## monoclinic HgHo$_{2}$O$_{4}$ (C2/m)
DFT-r2SCAN results
electron effective mass m$_{n}$* (density of states): 1.4 mₑ
electron effective density of states (Nc) at room temperature: 4e+19 cm^-3
CB1–CB2 separation: 1.58 eV
effective hole mass: 3.2 mₑ
hole density-of-states effective mass: 7.4 mₑ
VB effective density of states at room temperature: 5.1e+20 cm^-3

## orthorhombic PbOHI (Pnma)
DFT-r2SCAN results
wavenumber of the most intense infrared band: 614 cm⁻¹
I$_{IR}$ of the strongest band: 390 km/mol
total integrated IR intensity: 1694 km/mol
highest polar LO phonon frequency: 3724 cm⁻¹

## monoclinic NpMgRb$_{2}$S$_{4}$ (P2/m)
r2SCAN+rVV10 results
occupied S 3p band center relative to the valence band maximum: -1.88 eV

## orthorhombic YLaO$_{3}$ (Ibca)
DFT-r2SCAN results
hole effective mass along the c axis: 3.8 mₑ
hole mass along the a-axis: 6.6 mₑ
hole effective mass along b: 9.4 mₑ

## LiNbO3-type SnMgO$_{3}$, Li substituting for Mg (Li$_\text{Mg}$)
DFT-HSE06 results
remark: further charges may be stable
transition level ε(0/1−) measured from the VBM: 0.94 eV
transition level ε(0/1−) measured down from the CBM: 3.20 eV

## cubic NbAgO$_{3}$ (Pm-3m)
DFT-r2SCAN results
remark: has imaginary modes
softest phonon mode frequency (negative if unstable): -191 cm⁻¹
frequency of the highest phonon mode: 933 cm⁻¹
frequency of the highest longitudinal optical (LO) mode at the Γ point: 800 cm⁻¹

## tetragonal AgLaOSe (P4/nmm), at 300 K
DFT-r2SCAN results
a-axis lattice thermal conductivity of a single 100 nm grain: 2.2 W m⁻¹ K⁻¹
phonon thermal conductivity in the b direction inside one 100 nm grain: 2.2 W m⁻¹ K⁻¹
phonon thermal conductivity in the c direction inside one 100 nm grain: 0.45 W m⁻¹ K⁻¹

## tetragonal PdIrLaSi$_{2}$ (I-4m2)
DFT-r2SCAN results
plasma frequency: 3.59 eV
rms Fermi velocity ⟨v_F²⟩^(1/2): 3.51 ×10⁵ m/s
resistivity–mean free path product (ρλ): 15.1 ×10⁻¹⁶ Ω m²
minimum unscreened plasma frequency: 3.45 eV
largest principal value of ω$_{p}$: 3.65 eV
ρ$_{0λ}$ along the best axis: 14.4 ×10⁻¹⁶ Ω m²

## hexagonal Al$_{2}$PtMg$_{3}$Y$_{3}$ (P-62m)
DFT-r2SCAN results
yttrium 4d density of states at the Fermi energy per eV per yttrium atom: 1.00
platinum 5d density of states at the Fermi energy per eV per platinum atom: 0.15
aluminum 3p density of states at the Fermi energy per eV per aluminum atom: 0.62

## α-VBiPbO$_{5}$
DFT-r2SCAN results
magnetization M: 0.0 μB/atom

## hexagonal La$_{5}$Ca (P-62m)
DFT-r2SCAN results
plasma frequency: 1.76 eV
rms Fermi velocity ⟨v_F²⟩^(1/2): 1.80 ×10⁵ m/s
resistivity–mean free path product (ρλ): 30.5 ×10⁻¹⁶ Ω m²
minimum unscreened plasma frequency: 1.60 eV
largest principal value of ω$_{p}$: 2.04 eV
ρ$_{0λ}$ along the best axis: 23.8 ×10⁻¹⁶ Ω m²

## monoclinic ordered WSe$_{0.75}$Te$_{1.25}$ (Cm)
rev-vdW-DF2 results
mean atomic volume: 24 Å^3/atom

## monoclinic ErPm$_{2}$Rb$_{3}$S$_{6}$ (C2/m)
r2SCAN+rVV10 results
CBM effective mass: 0.55 mₑ

## Li2TeCl6 (P-31m)
HSE06+BSE results
binding energy E$_{bind}$ of the lowest momentum-direct exciton: 0.643 eV
optical gap (lowest bright exciton): 2.934 eV
index of refraction n at a wavelength of 589 nm accounting for electron-hole attraction: 2.250

## tetragonal ordered Sr$_{0.75}$Ca$_{0.25}$O$_{2}$ (I4/mcm)
DFT-r2SCAN results
magnetization M: 0.0 μB/atom

## tetragonal RuY$_{2}$Si$_{2}$ (P4/mbm)
DFT-HSE06 results
calculated E$_{gap}$: 0.0 eV

## KRuO3 (Pm-3m)
OFR2 results
mean density of states in a window of roughly ±0.4 eV centred on E$_{F}$: 0.756 states/eV per atom

## tetragonal FeMgP (P4/nmm)
DFT-r2SCAN results
T$_{N}$: 1010 K
T$_{MFA}$: 2010 K
Weiss temperature θ$_{W}$: 1910 K
width of the magnon spectrum: 530 meV
spin-wave velocity along the fastest direction: 14 km/s
lowest magnon velocity: 9.2 km/s

## Hf2Pd2GaBi (I-42d)
DFT-r2SCAN results
electric field gradient V$_{zz}$ at Hf: 8.65 ×10²¹ V/m²
EFG asymmetry parameter η at the Hf site: 0.85
magnitude of C$_{Q}$(Hf): 705 MHz
highest Hf NQR frequency: 139 MHz
electric field gradient V$_{zz}$ at Ga: -1.45 ×10²¹ V/m²
EFG asymmetry parameter η at the Ga site: 0.00

## palmierite-type Sr$_{3}$P$_{2}$O$_{8}$
DFT-HSE06 results
mean atomic volume: 13 Å^3/atom
experimental value: volume = 12.69 Å³/atom (diffraction)

## rhombohedral HfCaSb$_{2}$ (R-3m)
r2SCAN+rVV10 results
L* value: 66
a* (CIELAB colour): 11
yellowness (b*): 3
colour coordinate C* (CIELAB): 11

## rhombohedral Ag$_{3}$Rb$_{3}$Sb$_{2}$ (R-3m)
DFT-r2SCAN results
mass per unit volume: 5.030 g/cc
mean NN distance: 3.135 angstrom
lattice constant a: 6.397 angstrom
c: 23.01 angstrom
Rb-site bond distance averaged over the first neighbor shell: 3.969 angstrom

## triclinic CuCoLa$_{3}$ (P-1)
DFT-r2SCAN results
remark: metallic, and in good metals electrons carry most of the heat
B/G: 3.72
longitudinal sound velocity: 2.81 km/s
S-wave velocity V$_{S}$: 1.25 km/s
mean acoustic wave velocity: 1.41 km/s
θ$_{Debye}$: 140 K
minimum lattice thermal conductivity κ$_{min}$: 0.33 W m⁻¹ K⁻¹

## MoB-type WB
HSE06+D3 results
lattice constant a: 3.089 angstrom
c: 16.713 angstrom
experimental value: a = 3.115, c = 16.93 Å (α, MoB type)